r2SCAN+rVV10 predicts that an ilmenite-type CaSnO3 (01-12)/tetragonal LaOF (001) junction has a work of separation (WoS) of 1.79 J/m2, a closest atomic contact across the interface of 2.07 Å and a dipole potential step across the interface of -1.67 eV.
PBEsol predicts that CdZnPbO4 [Imma] has a lowest optical phonon frequency at Γ (imaginary shown as negative) of 44.27 cm⁻¹.
r2SCAN+U gives Li4MnIrO6 [C2] an absolute local spin moment on Mn including SOC of 2.71 Bohr magnetons.
HSE06 gives K2Mg(SeO3)2 [R-3m] a calculated minimum direct energy gap of 6.10 eV and a calculated E_gap with SO coupling of 6.08 eV.
r2SCAN+rVV10 gives Cs2AuTaS4 [Fddd] a valence-band separation Ev1 − Ev2 of 0.00 eV.
HSE06 predicts that ZnAg [Fd-3m] has a mean atomic volume of 16.3 Å³/atom. In experiments on ZnAg (Pm-3m), the volume is 15.72 Å³/atom (diffraction).
r²SCAN predicts that La3CuGeS7 [P63] has a no of 2.606 and an index of refraction for c-polarized light of 2.557.
r2SCAN shifted to the HSE06 gap gives Tl2TcF6 [P-3m1] an E_onset (direct absorption, α = 1/μm) of 4.35 eV, a calculated excess of the optical onset over the energy gap of 0.09 eV, an E_onset (direct absorption, α = 10/μm) of 5.93 eV, an absorption coefficient at 589 nm from direct transitions of 0.00 per μm and a η_max of an ideal 0.5 μm thick solar cell (direct transitions only) of 0.0 %.
PBEsol gives CoGa2 [Fddd] (remark: doubtful: two programs disagree under PBEsol) a mean density of states in a window of roughly ±0.4 eV centred on EF of 0.712 states/eV per atom.
r²SCAN predicts that ordered Mg1.5Zn0.5Au (0001) [P-3m1] (remark: perhaps lowered by a distortion) has an E_surf of 0.88 J/m2.
PBEsol, with the gap widened to HSE06's predicts that BaAgSeF [P4/nmm] has an ε∞ (scissor-corrected to the HSE06 gap) of 5.0 and a total (electronic + ionic) dielectric constant with the gap shifted to that of HSE06 of 17.1.
r²SCAN predicts that L12 TiRh3 has a modulus of rigidity of 140 GPa, a Young's modulus of elasticity of 354 GPa, a ν of 0.27, a ρ_calc of 10.6 g/cm3, an incompressibility K of 253 GPa and a universal anisotropy index A^U of 0.51. In the lab, it shows a density of 10.51 g/cm³.